Calculated properties

Within r2SCAN+rVV10, the (001) surface plane of clinopyroxene CoGeO3 (film 7.4 angstroms in thickness) is found to have a largest spin moment on one atom of 2.637 μB. Within PBEsol+U+SOC, monoclinic NiV2O6 (space group C2/m, monoclinic) is found to have a largest spin moment on one atom of 1.730 μB and a largest orbital moment on one atom, in size of 0.172 μB. Within r2SCAN, the (110) surface plane of triclinic K2MnHgCl6 (space group P-1, triclinic) (film 3.6 angstroms in thickness) (remark: not the ground state) is found to have a largest spin moment on one atom of 4.464 μB. Within PBEsol, Rb2CuBr3Cl (space group Amm2) (on the lattice of Rb2AgBr3Cl) is found to have a largest spin moment on one atom of 0.408 μB. MgMn5Te6 (space group P3m1) was studied in PBEsol+SOC, where its largest spin moment on one atom equals 4.346 μB and its largest orbital moment on one atom, in size equals 0.021 μB. Within B3PW91, tetragonal Mg4MnSTe4 (space group I-4, tetragonal) is found to have a largest spin moment on one atom of 4.450 μB. Within HSE06, tetragonal NaErO2 (space group I4_1/amd, tetragonal) is found to have a largest spin moment on one atom of 2.959 μB. Within r2SCAN, Sr2ScRuO6 (space group C2/m) is found to have a largest spin moment on one atom of 2.041 μB. Experimentally, Sr2ScRuO6 (P21/c) has an ordered moment of 1.97 μB (for Ru, 3 K, neutron powder diffraction).